Computed values

Q: What does DFT-r2SCAN give for Au2SiSr (Cmcm)?
A: The ρλ along the worst axis is 37.0 ×10⁻¹⁶ Ω m².

Q: What does DFT-r2SCAN give for LaMnP2Rh (I-4m2)?
A: The maximum local spin magnetic moment μ_spin within a sphere is 3.35 μB.

Q: What does DFT-r2SCAN give for Cd4Hg2Se2TeS3 (C2) (remark: without LO-TO splitting)?
A: The highest phonon wavenumber at q = 0 (without LO–TO splitting) is 268 cm-1.

Q: What does DFT-HSE06 give for Mg4Se5Zn (R3m) (ε_[1-100] = +3%, uniaxial)?
A: The computed band-gap energy is 2.84 eV.

As measured, InTe (Fm-3m) has an electron–phonon coupling constant of 0.63 (cubic rocksalt, by McMillan's formula, specific heat with McMillan formula).
Task: estimate the PBEsol+SOC result for NaCl-type InTe.
Answer: Drude plasma energy 6.8 eV, r.m.s. band velocity at the Fermi level 1.11 ×10⁶ m/s, density of states at the Fermi level for both spins 0.43 per eV per atom, λep 0.64, electron–phonon transport coupling constant λtr 0.74 and phonon energy at which the cumulative transport electron-phonon coupling reaches half its total 9.5 meV

Task: estimate the r²SCAN+rVV10 with HSE06 band edges result for monolayer MgI2 stacked on monolayer WSeS (remark: this method failed a lab check: barrier for holes).
Answer: valence band discontinuity ΔEv (positive if higher in WSeS) 0.869 eV

Task: estimate the DFT-PBEsol result for GaN2Sc (R-3m) (ε_[0001] = +2%, uniaxial).
Answer: strain energy 4.902 meV atom⁻¹ and uniaxial stress σ (positive in tension) 7.800 GPa

When CuInSe2 (I-42d) is measured, the band gap is 1.01 eV (tetragonal, direct).
Q: What does DFT-HSE06 give for chalcopyrite CuInSe2 (I-42d)?
A: The computed band-gap energy is 0.84 eV.

Task: estimate the r²SCAN+rVV10 result for BaBi4SrZn2 (I4mm).
Answer: magnitude of the Sr quadrupole coupling constant 6.44 MHz, frequency of the uppermost Sr NQR line 1.07 MHz, principal component of the electric field gradient at the zinc site -1.39 ×10²¹ V/m², EFG asymmetry parameter η at the Zn site 0.07, magnitude of the Zn quadrupole coupling constant 4.10 MHz and frequency of the uppermost Zn NQR line 1.23 MHz

Task: estimate the DFT-PBEsol result for layered LiMoO2 (R-3m) (at 6 GPa).
Answer: lowest zone-center optical phonon frequency (negative if imaginary) 292.4 cm-1

Task: estimate the DFT-r2SCAN result for BLa3O9Tc (P63).
Answer: formation energy -3.05 eV atom⁻¹

Q: What does DFT-r2SCAN give for CoTiZr (Imma)?
A: The average Co spin magnetic moment within the atomic sphere is 0.35 μB.

Q: What does DFT-r2SCAN give for the (01-12) surface of ScSe3Tb2 (P-3m1)?
A: The surface energy is 0.47 J/m².

Task: estimate the DFT-r2SCAN result for α-LiNH2 (I-4) (remark: signs depend on the cell's orientation).
Answer: optical-phonon contribution to the Pockels tensor element r63 0.59 pm/V, optical-phonon contribution to the Pockels tensor element r41 0.16 pm/V, optical-phonon contribution to the Pockels tensor element r51 -0.17 pm/V and optical-phonon contribution to the Pockels tensor element r13 0.32 pm/V

Q: What does DFT-r2SCAN give for Al2Nb (Cmmm)?
A: The average partial charge on niobium by Bader partitioning is -0.35 e and the average partial charge on aluminum by Bader partitioning is 0.18 e.

Task: estimate the DFT-r2SCAN result for TaW4Zr (F-43m).
Answer: absorptive part of the interband relative permittivity at 0.5 eV 13, absorptive part of the interband relative permittivity at 0.75 eV 14, absorptive part of the interband relative permittivity at 1 eV 16, absorptive part of the interband relative permittivity at 1.25 eV 19, absorptive part of the interband relative permittivity at 1.5 eV 30 and absorptive part of the interband relative permittivity at 2 eV 32